{"compound": "rock-salt PbSe", "space_group": "Fm-3m", "system": "biaxially strained by +1.5% in the (001) plane", "experiment": "unstrained PbSe (cubic, Fm-3m): density = 8.15 g/cm³", "method": "PBEsol", "calculated density [g/cm^3]": 8.135, "average nearest-neighbor distance ⟨dNN⟩ [Å]": 3.044, "shortest Pb–neighbor distance in the first coordination shell [Å]": 3.044, "longest Pb–neighbour distance in the first coordination sphere [Å]": 3.098, "out-of-plane strain normal to (001) [%]": -0.251}
{"compound": "CaCo2As2", "system": "(101) film, thickness ≈ 7 Å, indices referred to the ordered cell, Sb substituted for the outermost As", "method": "PBEsol", "average nearest-neighbor distance ⟨dNN⟩ [Å]": 2.420, "thickness excluding van der Waals radii [Å]": 7.044, "dNN between a substituted site and the rest of the film [Å]": 2.373}
{"compound": "Sr3PN", "space_group": "Pm-3m", "method": "r2SCAN+rVV10", "atomic volume [Å3/atom]": 25}
{"compound": "CdGaSbSe", "space_group": "R3m", "method": "r2SCAN+rVV10", "atomic volume [Å3/atom]": 28}
{"compound": "MnClF", "space_group": "Pmn21", "method": "r2SCAN+U", "ΔEf [eV/atom]": -2.2}
{"compound": "MgTiNi2Bi2", "space_group": "I-42d", "method": "HSE06", "computed smallest valence-to-conduction band separation at the same k-point [eV]": 0.47}
{"compound": "Cr3SeCl7", "space_group": "P3m1", "method": "r2SCAN+rVV10", "ΔEf [eV/atom]": -1.5}
{"compound": "HfZr2S6", "space_group": "P-3m1", "system": "sheared by +1.5% between the [1-100] and [11-20] axes", "method": "r2SCAN", "computed lowest direct band-gap energy E_dir [eV]": 1.752}
{"compound": "YCd", "space_group": "Pm-3m", "method": "r2SCAN", "density of states within about 0.2 eV of the Fermi energy [states/eV per atom]": 0.839, "mean carrier speed at the Fermi energy [10⁵ m/s]": 4.316}
{"compound": "MnNiBeGa", "space_group": "F-43m", "method": "r2SCAN", "ΔEf [eV/atom]": -0.2}
{"compound": "CaF2", "space_group": "Fm-3m", "system": "external pressure of 5 GPa", "experiment": "CaF2 (Fm-3m) at ambient pressure: optical gap = 11.11 eV (single crystal, synchrotron normal-incidence reflectance)", "method": "PBE0@PBE", "computed Eg [eV]": 10.6}
{"compound": "rock-salt SrTe", "space_group": "Fm-3m", "experiment": "smallest direct gap = 3.6 eV (optical spectroscopy)", "method": "GLLB-SC", "computed Eg [eV]": 3.3}
{"compound": "CdMg2ZnS3Se", "space_group": "Cm", "system": "+2.4% biaxial strain in the (001) plane", "method": "PBEsol", "computed lowest direct band-gap energy E_dir [eV]": 1.835}
{"compound": "Pb2O(O2)", "space_group": "Pcc2", "method": "HSE06", "computed smallest valence-to-conduction band separation at the same k-point [eV]": 2.38}
{"compound": "AlNiBN", "space_group": "P4/nmm", "method": "PBEsol", "lowest optical phonon frequency at Γ (imaginary shown as negative) [1/cm]": -305.2}
{"compound": "RbGa7", "space_group": "R-3m", "experiment": "volume = 22.46 Å³/atom (diffraction)", "method": "r2SCAN+rVV10", "atomic volume [Å3/atom]": 22}